DFT results

[r2SCAN+rVV10] CeYbSe3 (space group Cmcm): mean Bader effective charge QB of Ce = 1.85 e, mean Bader effective charge QB of Yb = 1.71 e, mean Bader effective charge QB of Se = -1.19 e
[r2SCAN + spin-orbit coupling] lithium hexafluoroarsenate (LiAsF6) (space group R-3), conduction electrons: Seebeck coefficient at room temperature and a carrier concentration of 1e+18 cm⁻³ = -514 μV K⁻¹, Seebeck coefficient at room temperature and a carrier concentration of 1e+19 cm⁻³ = -318 μV K⁻¹, Seebeck coefficient at room temperature and a carrier concentration of 1e+20 cm⁻³ = -140 μV K⁻¹, Seebeck coefficient at room temperature and a carrier concentration of 1e+21 cm⁻³ = -38 μV K⁻¹
[DD-r2SCANH] AlSe2 (space group P1), in the unit cell of GaSe2: calculated band gap Eg = 2.26 eV
[r2SCAN+rVV10] K2NaAlP2 (space group Ibam): C44 = 13.4 GPa, C55 = 29.2 GPa, C66 = 14.1 GPa
[r²SCAN] Hf3Sn (space group Pm-3m): calculated band gap Eg = 0.00 eV
[r2SCAN+rVV10] Ir2P(111)/YOF(0001) interface (remark: this method failed a lab check: work of separation): work of separation W_sep = 0.54 J m-2
[SevenNet-0 (machine-learned potential)] ZnAl5S8 (space group I-4m2), neutral point defect V(Al) (4-fold site), 28-site supercell, all Δμ = 0 relative to the elemental phases: defect formation enthalpy ΔHf = 1.11 eV
[r2SCAN+U] VSiO3 (space group C2/c), (110) surface: surface energy σ = 1.33 J m-2
[r²SCAN] FeRh2Pt (space group I-4m2): density of states at the Fermi energy including spin-orbit interaction = 0.93 per eV per atom, SOC-corrected cohesive energy = 5.24 eV per atom
[r2SCAN+U] BaMnF5 (space group P212121): V/N = 14.2 Å³ per atom [expt.: volume = 14.30 Å³/atom (diffraction)]
[r2SCAN+rVV10] Na(110)/LaVO4(001) interface (remark: this method failed a lab check: work of separation): work of separation W_sep = 0.751 J m-2
[r²SCAN] amorphous SiN1.333, point defect Cl(N), average over sites (remark: the same calculation in HSE06 failed its lab check in oxides; a learned potential made the glass): double donor level (+1/+2) above Ev = 1.35 eV, donor level (0/+1) above Ev = 0.46 eV, acceptor level (-1/0) above Ev = 1.85 eV, transition level (0/+2) above Ev = 0.90 eV
[r²SCAN] Ca2Bi2O2S3 (space group C2/m), temp. 300 K: median velocity of phonons carrying heat along the best-conducting direction = 1.9 km s⁻¹, median heat-carrier lifetime in the most thermally conductive direction = 4.6 ps
[r2SCAN+rVV10] amorphous Si0.186C0.558N0.256:H (14 at.% H, mass density 2.307 g cm⁻³) (remark: a learned potential made the glass; this method failed its lab check; its conductivities tend to be low): thermal conductivity (Allen-Feldman, 600 K) = 1.54 W/mK
[r2SCAN+rVV10] K2Hg3Ge2Te8 (space group C2): ΔHf = -0.38 eV per atom
[r2SCAN+rVV10] R-3m BaGeF6(11-20) on P63/mmc MoTe2(0001): work of separation W_sep = 0.237 J m-2, minimum interfacial distance = 3.15 Å, interface dipole potential = 0.159 eV
[r2SCAN+U+rVV10] Mn2PdO6 (space group C2/m), at 300 K: cutoff frequency for 50% of the phonon heat transport in 100 nm grains = 161 cm^-1, cutoff frequency for 90% of the phonon heat transport in 100 nm grains = 302 cm^-1
[r2SCAN+rVV10] trigonal Si3N4(10-10)/hexagonal MoS2(0001) interface: work of separation W_sep = 0.656 J m-2, minimum interfacial distance = 2.31 Å, interface dipole potential = 0.985 eV
[r²SCAN] MgAgGa4 (space group F-43m): DOS(EF) = 0.33 per eV per atom
[HSE06] DyCuW2O8 (space group P-1), (100)-oriented surface, outermost layer half a layer of CuO2, subsurface O, from the bulk band edges (remark: 4f levels left out): surface electron affinity = 4.28 eV
[r²SCAN] molybdenum sesquisulfide (Mo2S3) (space group P2_1/m): Δa/a (%) per 1% ΔV/V = 0.39, per cent change in b-axis length for a unit-cell volume change of 1 per cent = 0.26, percent change in lattice parameter c per 1% change in volume = 0.38
[r2SCAN+rVV10] Cd2(C4O4)(OH)2 (space group Pbca): occupation n_4d per Cd atom = 9.9, barycentre of the filled part of the Cd 4d band referenced to the valence band edge Ev = -7.02 eV, occupation n_1s per H atom = 0.3, barycentre of the filled part of the H 1s band referenced to the valence band edge Ev = -6.68 eV, occupation n_2p per C atom = 2.2, barycentre of the filled part of the C 2p band referenced to the valence band edge Ev = -6.14 eV
[HSE06] CsAgO (space group I4/mmm): C33 = 39.26 GPa, C44 = 5.85 GPa, ν_VRH = 0.334, longitudinal acoustic velocity (polycrystalline average) = 2.597 km s⁻¹, speed of sound (shear waves, polycrystal) = 1.296 km s⁻¹, Debye temperature from elastic constants = 143.0 K
[r2SCAN+rVV10] C12H16CdK2N12O16 (space group C2/m): C44 = 4.7 GPa, C55 = 27.5 GPa, C66 = 9.3 GPa, C15 = 21.5 GPa, C25 = 12.0 GPa, C35 = 11.6 GPa
[LDA] InAl3BAs5 (space group R3m), point defect Pb(In), substituted fraction x = 1/4 (remark: doubtful): net spin magnetisation per cell = 0.008 μB, largest atomic spin magnetic moment = 0.001 μB
[r²SCAN] BaPaPO2 (space group P4mm): hole effective mass in the ab plane = 0.56 m0, hole effective mass along [001] = 2.7 m0
[r²SCAN] BaCoGa6 (space group P4/mmm): occupation n_4p per Ga atom = 2.2, normalized first moment of the occupied Ga 4p projected density of states about EF = -3.40 eV
[HSE06 + spin-orbit coupling] wurtzite InP (space group P63mc): ratio of a-axis electrical conductivity to relaxation time at 900 K without doping = 0.00048 ×10¹⁸ per Ω m s, ratio of c-axis electrical conductivity to relaxation time at 900 K without doping = 0.00056 ×10¹⁸ per Ω m s
[r²SCAN] ordered Ge0.625Si0.375S2 (space group P1): electronic dielectric constant = 4.72
[r²SCAN] Na2Tl2MnO6 (space group C2/m): ΔHf = -1.38 eV per atom
[HSE06] Cs2CrSe2S (space group C2/c): calculated minimum vertical gap between the valence and conduction bands = 0.82 eV
[r²SCAN] Sc2ZrCu4Si4 (space group Immm): imaginary dielectric function ε2 (interband only) at 0.5 eV = 34, imaginary dielectric function ε2 (interband only) at 0.75 eV = 25, imaginary dielectric function ε2 (interband only) at 1 eV = 23, imaginary dielectric function ε2 (interband only) at 1.25 eV = 24, imaginary dielectric function ε2 (interband only) at 1.5 eV = 19, imaginary dielectric function ε2 (interband only) at 2 eV = 20